Calculated properties

- triclinic Co<sub>3</sub>Mg<sub>2</sub>O<sub>8</sub> [P-1, #2]: r2SCAN+U vibrational entropy (50 K) 5 J/(mol K), vibrational entropy (100 K) 26 J/(mol K), vibrational entropy (200 K) 99 J/(mol K), vibrational entropy (298 K) 176 J/(mol K), vibrational entropy (600 K) 360 J/(mol K), vibrational entropy (1000 K) 516 J/(mol K)
- matlockite-type CaHCl: DFT (r2SCAN) isochoric heat capacity (50 K) 12.0 J/(mol K), isochoric heat capacity (100 K) 31.5 J/(mol K), isochoric heat capacity (200 K) 45.3 J/(mol K), isochoric heat capacity (298 K) 52.8 J/(mol K), isochoric heat capacity (600 K) 65.7 J/(mol K), isochoric heat capacity (1000 K) 71.1 J/(mol K)
- trigonal GaBaSb [P3m1, #156]: r2SCAN+rVV10 vibrational entropy (50 K) 22.8 J/(mol K), vibrational entropy (100 K) 57.9 J/(mol K), vibrational entropy (200 K) 104.1 J/(mol K), vibrational entropy (298 K) 132.9 J/(mol K), vibrational entropy (600 K) 184.5 J/(mol K), vibrational entropy (1000 K) 222.6 J/(mol K)
- monoclinic Cr<sub>3</sub>Sr<sub>5</sub>O<sub>12</sub>F [P2<sub>1</sub>, #4]: r2SCAN+U vibrational entropy (50 K) 48 J/(mol K), vibrational entropy (100 K) 160 J/(mol K), vibrational entropy (200 K) 361 J/(mol K), vibrational entropy (298 K) 514 J/(mol K), vibrational entropy (600 K) 832 J/(mol K), vibrational entropy (1000 K) 1086 J/(mol K)
- monoclinic BaSeO<sub>3</sub> [P2<sub>1</sub>/m, #11]: DFT (r2SCAN) lowest optical phonon at the zone centre (negative if imaginary) 69.02 cm⁻¹, mean linear thermal expansion coefficient at 300 K 19.85 10⁻⁶/K, mean Grüneisen parameter at 300 K 1.529, heat capacity at constant pressure at 300 K 102.75 J/(mol K), entropy at 298.15 K 136.00 J/(mol K) [experiment: standard entropy = 145.59 J/(mol K) (298.15 K, derived from Gibbs energy and enthalpy)]
- cubic Mn<sub>8</sub>C [Fm-3m, #225]: PBEsol+DMFT electronic heat capacity coefficient γ 44.802 mJ/(mol K²)
- Cu2MnAlSe4 [I-4]: DFT (r2SCAN) vibrational entropy (50 K) 39.2 J/(mol K), vibrational entropy (100 K) 105.6 J/(mol K), vibrational entropy (200 K) 211.2 J/(mol K), vibrational entropy (298 K) 284.0 J/(mol K), vibrational entropy (600 K) 418.4 J/(mol K), vibrational entropy (1000 K) 519.2 J/(mol K)
- tetragonal VTiO<sub>4</sub> [I4<sub>1</sub>md, #109]: PBEsol+DMFT electronic heat capacity coefficient γ 43.656 mJ/(mol K²)
- B1 ZrC: a learned potential, quasi-harmonic to first order, at constant pressure, without any electrons' part, on a structure that the potential relaxed and DFT didn't heat capacity at constant pressure at 300 K by a learned potential 37.4 J/(mol K) [experiment: heat capacity = 37.9 J/(mol K) (298 K)]
- hexagonal PtPd<sub>2</sub>Mg<sub>3</sub>Y<sub>3</sub> [P-62m, #189]: DFT (r2SCAN) energy above hull 5 meV/atom, cohesive energy 4.28 eV/atom, states at Fermi level 0.76 per eV per atom, unenhanced Sommerfeld coefficient 16.20 mJ/(mol K²), density 6.40 g/cm³, formation energy with spin-orbit coupling -0.785 eV/atom
- rhombohedral GaZn<sub>8</sub>Ca<sub>3</sub> [R3m, #160]: DFT (r2SCAN) energy above hull 124 meV/atom, cohesive energy 1.95 eV/atom, states at Fermi level 0.38 per eV per atom, unenhanced Sommerfeld coefficient 10.8 mJ/(mol K²), density 5.30 g/cm³
- rhombohedral Ta<sub>4</sub>K<sub>2</sub>O<sub>11</sub> [R-3c, #167]: DFT (r2SCAN) vibrational entropy (50 K) 26 J/(mol K), vibrational entropy (100 K) 90 J/(mol K), vibrational entropy (200 K) 228 J/(mol K), vibrational entropy (298 K) 345 J/(mol K), vibrational entropy (600 K) 598 J/(mol K), vibrational entropy (1000 K) 804 J/(mol K)
- hexagonal Ga<sub>3</sub>Ir<sub>2</sub>RhTi<sub>3</sub> [P-62m, #189]: DFT (r2SCAN) energy above hull 0.0 meV/atom, cohesive energy 5.57 eV/atom, states at Fermi level 0.15 per eV per atom, unenhanced Sommerfeld coefficient 3.15 mJ/(mol K²), density 10.4 g/cm³, formation energy with spin-orbit coupling -0.872 eV/atom
- orthorhombic In<sub>4</sub>PtY [Cmcm, #63]: DFT (r2SCAN) energy above hull 39 meV/atom, cohesive energy 3.83 eV/atom, states at Fermi level 0.23 per eV per atom, unenhanced Sommerfeld coefficient 3.18 mJ/(mol K²), density 8.93 g/cm³, formation energy with spin-orbit coupling -0.597 eV/atom
- orthorhombic Sn<sub>2</sub>BaS<sub>5</sub> [Pccn, #56]: r2SCAN+rVV10 vibrational entropy (50 K) 34.4 J/(mol K), vibrational entropy (100 K) 94.4 J/(mol K), vibrational entropy (200 K) 192.8 J/(mol K), vibrational entropy (298 K) 263.2 J/(mol K), vibrational entropy (600 K) 396.8 J/(mol K), vibrational entropy (1000 K) 496.8 J/(mol K)
- B2 CoFe [Pm-3m, #221], temperature: 300: PET-OMat, anharmonic (SCPH), at 300 K, on a structure that the potential relaxed and DFT didn't volume at 300 K by SCPH in a learned potential 11.59 Å³ per atom, vibrational entropy at 300 K by SCPH in a learned potential 54.8 J/(mol K) [experiment: volume = 11.66 Å³/atom (diffraction)]
- rhombohedral Ni<sub>3</sub>Rh<sub>2</sub> [R-3m, #166], (10-11)-oriented surface, 4.5 Å film: PBEsol+DMFT electronic heat capacity coefficient γ 61.70 mJ/(mol K²)
- MnFeNiAl [F-43m]: DFT (r2SCAN) energy above hull 86 meV/atom, cohesive energy 4.30 eV/atom, states at Fermi level 0.47 per eV per atom, unenhanced Sommerfeld coefficient 4.40 mJ/(mol K²), density 6.92 g/cm³
- Y4Al2O9 [P21/c]: r2SCAN, harmonic, at constant volume harmonic heat capacity at 298 K by r2SCAN 280 J/(mol K)
- rhombohedral NiPtSi<sub>4</sub> [R-3m, #166]: DFT (r2SCAN) lowest optical phonon at the zone centre (negative if imaginary) 75.78 cm⁻¹, mean linear thermal expansion coefficient at 300 K 8.578 10⁻⁶/K, mean Grüneisen parameter at 300 K 1.656, heat capacity at constant pressure at 300 K 134.16 J/(mol K), entropy at 298.15 K 155.28 J/(mol K)
- Ba3In9Sn2 [Immm]: DFT (r2SCAN) energy above hull 55 meV/atom, cohesive energy 2.91 eV/atom, states at Fermi level 0.42 per eV per atom, unenhanced Sommerfeld coefficient 13.7 mJ/(mol K²), density 6.57 g/cm³, formation energy with spin-orbit coupling -0.472 eV/atom
- tetradymite-type Sb<sub>2</sub>Te<sub>2</sub>Se [R-3m, #166]: r2SCAN+rVV10 volume at 300 K 31.50 Å³/atom, density at 300 K 6.09 g/cm³, static bulk modulus 29 GPa, bulk modulus at 0 K 28 GPa, bulk modulus at 300 K 25 GPa, heat capacity at constant pressure at 300 K 124.0 J/(mol K) [experiment: volume = 30.32 Å³/atom (302 K, diffraction), bulk modulus = 44 GPa (powder, high-pressure X-ray diffraction)]
- Rb2CoS2 [Ibam]: r2SCAN+rVV10 isochoric heat capacity (50 K) 51.5 J/(mol K), isochoric heat capacity (100 K) 87.0 J/(mol K), isochoric heat capacity (200 K) 111.5 J/(mol K), isochoric heat capacity (298 K) 118.0 J/(mol K), isochoric heat capacity (600 K) 123.0 J/(mol K), isochoric heat capacity (1000 K) 124.0 J/(mol K)
- hexagonal Al<sub>6</sub>FeSi<sub>2</sub> [P-62m, #189]: r2SCAN+DMFT at 600 K with a fixed double counting magnetic ions' share of the states at the poorer edge of the gap by DMFT, taken as 0 if there is no gap or a wide band sets it 0.00 %, electronic heat capacity coefficient by DMFT 7.38 mJ/(mol K²)
- monoclinic ordered MgSiAs<sub>0.5</sub>P<sub>1.5</sub> [C2, #5]: DFT (PBEsol) mean linear thermal expansion coefficient at 300 K 1.855 10⁻⁶/K, mean Grüneisen parameter at 300 K 0.238, heat capacity at constant pressure at 300 K 84.92 J/(mol K), entropy at 298.15 K 98.80 J/(mol K)
- rhombohedral Hg<sub>3</sub>AgSbO<sub>6</sub> [R-3c, #167]: DFT (r2SCAN) vibrational entropy (50 K) 72 J/(mol K), vibrational entropy (100 K) 145 J/(mol K), vibrational entropy (200 K) 257 J/(mol K), vibrational entropy (298 K) 340 J/(mol K), vibrational entropy (600 K) 512 J/(mol K), vibrational entropy (1000 K) 647 J/(mol K)
- rhombohedral Fe<sub>3</sub>Al<sub>2</sub>Ge [R-3m, #166]: PBEsol+DMFT (remark: not the ground state) electronic heat capacity coefficient γ 110.22 mJ/(mol K²)
- orthorhombic InP<sub>4</sub>N<sub>7</sub> [Pmn2<sub>1</sub>, #31]: DFT (r2SCAN) vibrational entropy (50 K) 16 J/(mol K), vibrational entropy (100 K) 43 J/(mol K), vibrational entropy (200 K) 104 J/(mol K), vibrational entropy (298 K) 163 J/(mol K), vibrational entropy (600 K) 312 J/(mol K), vibrational entropy (1000 K) 446 J/(mol K)
- MgAg2GeS4 [I-4]: PET-OMAD-S (machine-learned potential) lowest optical phonon at the zone centre (negative if imaginary) 36.92 cm⁻¹, mean linear thermal expansion coefficient at 300 K 4.061 10⁻⁶/K, mean Grüneisen parameter at 300 K 0.436, heat capacity at constant pressure at 300 K 181.28 J/(mol K), entropy at 298.15 K 268.48 J/(mol K)
- Zr4Rh [Cc]: DFT (r2SCAN) energy above hull 93 meV/atom, cohesive energy 5.90 eV/atom, states at Fermi level 0.91 per eV per atom, unenhanced Sommerfeld coefficient 10.70 mJ/(mol K²), density 7.39 g/cm³
- ZrMo3B2C2 [Amm2]: DFT (r2SCAN) energy above hull 63 meV/atom, cohesive energy 6.77 eV/atom, states at Fermi level 0.32 per eV per atom, unenhanced Sommerfeld coefficient 5.92 mJ/(mol K²), density 8.02 g/cm³
- rhombohedral Sn<sub>2</sub>SrAs<sub>2</sub> [R-3m, #166]: DFT (PBEsol) lowest optical phonon at the zone centre (negative if imaginary) 64.08 cm⁻¹, mean linear thermal expansion coefficient at 300 K 13.06 10⁻⁶/K, mean Grüneisen parameter at 300 K 1.228, heat capacity at constant pressure at 300 K 122.90 J/(mol K), entropy at 298.15 K 209.30 J/(mol K)